{"formula": "Cs2NaCoC6N6", "sg": "Fm-3m", "case": "+3.6% biaxial strain in the (001) plane", "xc": "r²SCAN", "theoretical band gap [eV]": 4.69}
{"formula": "triclinic NaCuHgSiSSe₃", "sg": "No. 1", "xc": "DFT-LDA", "theoretical band gap [eV]": 0.21}
{"formula": "monoclinic LiPdF₄", "sg": "No. 14", "xc": "r²SCAN", "theoretical band gap [eV]": 1.14}
{"formula": "rhombohedral magnesium iodide", "sg": "No. 166", "xc": "HSE", "theoretical band gap [eV]": 4.21}
{"formula": "Cd2SiGeN4", "sg": "I-4", "case": "3 + 3 superlattice", "xc": "HSE", "theoretical band gap [eV]": 2.57}
{"formula": "monoclinic La₄N₂Se₃", "sg": "No. 15", "xc": "HSE", "theoretical band gap [eV]": 2.39}
{"formula": "rhombohedral magnesium thioaluminate", "sg": "No. 166", "experiment": "MgAl2S4 (Pnma): band gap 4.33 eV (single crystal, 13 K, optical absorption)", "xc": "HSE06+D3(BJ)", "theoretical band gap [eV]": 3.05}
{"formula": "C26H42Cl4N4O", "sg": "P1", "xc": "HSE", "theoretical band gap [eV]": 4.05}
{"formula": "rhombohedral CeZr₄S₈", "sg": "No. 166", "xc": "r²SCAN", "theoretical band gap [eV]": 0.00}
{"formula": "Bi2TeS2", "sg": "R3m", "xc": "HSE", "theoretical band gap [eV]": 1.15}
{"formula": "triclinic C₈H₈Fe₂N₈O₄S₂", "sg": "No. 2", "case": "at 0.5 GPa", "xc": "r2SCAN+D3(BJ)", "remark": "doubtful: a label or description may not fit the structure that was computed", "theoretical band gap [eV]": 1.25}
{"formula": "orthorhombic RbDyZnTe₃", "sg": "No. 63", "xc": "HSE", "remark": "4f levels left out", "theoretical band gap [eV]": 2.06}
{"formula": "CsKO8BrCl", "sg": "R3m", "xc": "MN12-SX", "theoretical band gap [eV]": 6.19}
{"formula": "rhombohedral Mg₂Zr₂Ir₃", "sg": "No. 166", "xc": "r²SCAN", "theoretical band gap [eV]": 0.00}
{"formula": "rhombohedral RbLaSe₂", "sg": "No. 166", "xc": "evGW@r2SCAN", "theoretical band gap [eV]": 3.93}
{"formula": "monoclinic ordered Rb₀.₅K₀.₂₅Na₀.₂₅Br", "sg": "No. 10", "xc": "HSE", "theoretical band gap [eV]": 5.41}
{"formula": "C9H8INO2S", "sg": "P-1", "xc": "HSE", "theoretical band gap [eV]": 3.58}
{"formula": "rhombohedral ordered ZnS₀.₂₅Se₀.₅Te₀.₂₅", "sg": "No. 160", "xc": "HSE", "theoretical band gap [eV]": 0.00}
{"formula": "monoclinic UCrGa₂", "sg": "No. 11", "xc": "HSE", "theoretical band gap [eV]": 0.00}
{"formula": "LaPtCu4", "sg": "P-6m2", "case": "on the lattice of SrPtCu4", "xc": "HISS+SOC", "theoretical band gap [eV]": 0.00}
{"formula": "LiPb2PtO6", "sg": "P21/c", "xc": "r²SCAN", "theoretical band gap [eV]": 0.00}
{"formula": "monoclinic RbKAuAs", "sg": "No. 11", "xc": "DD-RSH-CAM", "theoretical band gap [eV]": 2.01}
{"formula": "C3F3BrN2S3", "sg": "P21/m", "xc": "PBEsol0", "theoretical band gap [eV]": 3.11}
{"formula": "monoclinic La₃AlSn₃", "sg": "No. 12", "xc": "r2SCAN+rVV10", "theoretical band gap [eV]": 0.00}
{"formula": "rhombohedral RbGdTe₂", "sg": "No. 166", "case": "on the lattice of RbCeTe2", "xc": "HSE", "theoretical band gap [eV]": 1.92}
{"formula": "tetragonal V₂SbO₆", "sg": "No. 136", "xc": "r2SCANh", "theoretical band gap [eV]": 1.07}
{"formula": "BiInSn2Te5", "sg": "Cmc21", "xc": "HSE", "theoretical band gap [eV]": 1.22}
{"formula": "trigonal Ra₃As₂S₈", "sg": "No. 164", "xc": "HSE", "theoretical band gap [eV]": 2.33}
{"formula": "monoclinic KNa₂Sc₃Se₆", "sg": "No. 8", "xc": "r²SCAN", "theoretical band gap [eV]": 1.73}
{"formula": "Y5Sc3S8", "sg": "R-3m", "xc": "HSE", "theoretical band gap [eV]": 0.00}
{"formula": "tetragonal TaMoRh₆", "sg": "No. 123", "xc": "r²SCAN", "theoretical band gap [eV]": 0.00}
{"formula": "hexagonal LaRuP", "sg": "No. 194", "xc": "HSE", "theoretical band gap [eV]": 0.00}